crystal & space group & system & method & remark & result & experimental value \\
\hline
triclinic Hf2ZrSnS8 & #1 & 1.5 GPa & r2SCAN+D3(BJ) & doubtful & mean electron mass 0.53 electron masses & - \\
cubic Zr3Sn & #221 & - & r2SCAN+rVV10 & - & energy of formation -0.42 eV per atom & - \\
trigonal Sc2TaC2N & #164 & - & DFT (r2SCAN) & - & density 7.37 g/cm³; energy above competing phases 13 meV/atom; cohesive energy 7.27 eV/atom; states at Fermi level 0.11 per eV per atom & - \\
tetragonal In2Pb2As & #115 & - & r2SCAN+rVV10 & - & density 7.54 g/cm³; cohesive energy 2.83 eV/atom; states at Fermi level 0.381 per eV per atom & - \\
tetragonal Fe4CoAl & #123 & - & DFT (r2SCAN) & - & energy of formation -0.13 eV per atom & - \\
LaIn0.5Sc0.5O3 & #62 & chemically disordered alloy & DFT (r2SCAN) & - & mixing energy 1.1 meV/atom; interaction parameter 0.021 eV per shared site; density 6.47 g/cm³; volume above Vegard's law 0.0 % & - \\
P63/mmc Ru(10-10) on P63/mmc SrAgP(10-12), fit 2 & - & - & r2SCAN+rVV10 & - & shortest distance across 2.32 Å; interface dipole 1.64 eV & - \\
MgCu2 & Fd-3m & - & PET-OMat (a learned potential that was trained on PBE), at its own relaxed structure and not DFT's & - & volume 14.4 Å³ per atom & volume 14.42 Å³/atom (diffraction) \\
Cr3Sn2Se8 & C2/m & - & DFT (r2SCAN) & - & nearest neighbours (Cr–Se) 2.55 Å; nearest neighbours (Sn–Se) 2.62 Å & - \\
orthorhombic NiP3O9 & #56 & - & r2SCAN+U & - & nearest neighbours (P–O) 1.48 Å; nearest neighbours (Ni–O) 1.87 Å & - \\
tetragonal Zr5Mn4Ni & #123 & - & DFT (r2SCAN) & - & colour CIELAB (L*) 81; colour CIELAB (a*) 0.00; colour CIELAB (b*) 6; colour CIELAB (C*) 6 & - \\
hexagonal Ti3PN2 & #194 & - & DFT (r2SCAN) & - & reflectance (450 nm) 56 %; reflectance (550 nm) 67 %; reflectance (633 nm) 74 %; reflectance (650 nm) 74 % & - \\
rhombohedral Mg2Al3MoS8 & #166 & - & DFT (r2SCAN) & - & calculated least direct gap 1.93 eV & - \\
cubic krypton & #225 & 2 GPa & DFT-LDA & - & calculated band gap 7.03 eV & Kr (solid, Fm-3m) at ambient pressure: band gap 11.6 eV (single crystal) \\
rocksalt strontium sulphide & - & conduction electrons & r2SCAN + spin-orbit coupling & - & Seebeck coefficient at 300 K (doping 1e+18 per cm³) -497 μV/K; Seebeck coefficient at 300 K (doping 1e+19 per cm³) -301 μV/K; Seebeck coefficient at 300 K (doping 1e+20 per cm³) -126 μV/K; Seebeck coefficient at 300 K (doping 1e+21 per cm³) -32 μV/K & - \\
tetragonal BeZnO2 & #122 & - & DFT (r2SCAN) & - & lattice constant a 4.264 Å; lattice constant c 7.932 Å; density 4.901 g/cm³; mean distance to the nearest neighbour 1.739 Å; shortest distance from Be to its first shell of neighbours 1.661 Å; longest distance from Be to its first shell of neighbours 1.661 Å & - \\
Ti6Ni5Ru & C2/m & - & DFT (r2SCAN) & - & energy of formation -0.42 eV per atom & - \\
MgIn & Cm & - & DFT (r2SCAN) & - & volume 23.4 Å³ per atom & MgIn (P4/mmm): volume 23.03 Å³/atom (diffraction) \\
trigonal Nb3Co8Ag & #156 & 12 GPa & PBEsol+DMFT & - & largest lasting moment of a d shell in the paramagnet 0.280 μB; largest instantaneous moment of a d shell 1.745 μB; mass enhancement of the quasiparticles 1.453 & - \\
tetragonal Zr4CoSn & #124 & - & DFT (r2SCAN) & - & states at Fermi level with spin-orbit coupling 0.88 per eV per atom & - \\
Hf2ZrRu & P4/mmm & - & DFT (r2SCAN) & - & field gradient Vzz (Hf) 3.33 ×10²¹ V/m²; field gradient's asymmetry (Hf) 0.00; quadrupole coupling size (Hf) 271 MHz; highest NQR line (Hf) 58.1 MHz; field gradient Vzz (Zr) 2.36 ×10²¹ V/m²; field gradient's asymmetry (Zr) 0.00 & - \\
orthorhombic La4RhPt3 & #25 & - & DFT (r2SCAN) & - & interband ε2 (0.5 eV) 38; interband ε2 (0.75 eV) 22; interband ε2 (1 eV) 13; interband ε2 (1.25 eV) 15; interband ε2 (1.5 eV) 13; interband ε2 (2 eV) 19 & - \\
tetragonal GaSnSe2 & #140 & - & r2SCAN+rVV10 & - & resistivity times mean free path along worst axis 41.1 ×10⁻¹⁶ Ω m² & - \\
SmPd3S4 & Pm-3n & - & DFT (r2SCAN) & - & interband ε2 (0.5 eV) 23; interband ε2 (0.75 eV) 7.4; interband ε2 (1 eV) 2.4; interband ε2 (1.25 eV) 5.7; interband ε2 (1.5 eV) 6.2; interband ε2 (2 eV) 16 & - \\
hexagonal Ga2TeS & #186 & isolated sheet, 4L & r2SCAN+D3(BJ) & - & cleavage energy 0.31 J/m² & - \\
orthorhombic Ba3AuGa & #69 & - & DFT (r2SCAN) & - & electrons per atom (filled shells, Ba 5p) 6.0; band centre from the Fermi level (filled shells, Ba 5p) -14.33 eV; electrons per atom (filled shells, Au 5d) 9.8; band centre from the Fermi level (filled shells, Au 5d) -4.69 eV; electrons per atom (filled shells, Ga 4s) 1.5; band centre from the Fermi level (filled shells, Ga 4s) -5.50 eV & - \\
triclinic BaAl2(P2O7)2 & #2 & H interstitial & hybrid DFT (HSE06) & - & transition level above valence band (+1/-1) 4.32 eV; transition level below conduction band (+1/-1) 3.16 eV & - \\
a-Ta0.7Ti0.3O2.35 on top of GaN & - & - & dielectric-dependent PBE0 & a learned potential made the glass & calculated insulator gap 5.200 eV & - \\
Li2LaPuSe4 & P2/m & - & r2SCAN+rVV10 shifted to the HSE06 gap & - & onset of direct absorption at 10 per μm 2.38 eV; direct absorption at 589 nm 0.00 per μm; efficiency of an ideal solar cell 0.5 μm thick by direct absorption 16.0 % & - \\
triclinic Rb3Pr3P4S16 & #2 & native Rb interstitial, in the growth environment that most promotes this defect & r2SCAN+rVV10 with HSE06 band edges & further charges may be stable & formation energy with Fermi level in mid gap 0.53 eV & - \\
trigonal ScSiTe3 & #162 & Sc monovacancy & hybrid DFT (HSE06) & further charges may be stable & transition level above valence band (+1/0) 0.57 eV; transition level below conduction band (+1/0) 0.67 eV; transition level above valence band (0/-1) 0.68 eV; transition level below conduction band (0/-1) 0.56 eV; transition level above valence band (-1/-2) 1.01 eV; transition level below conduction band (-1/-2) 0.23 eV & - \\
tetragonal Ba4BiTe2 & #141 & - & r2SCAN+rVV10 & - & calculated band gap with spin-orbit coupling 0.00 eV & - \\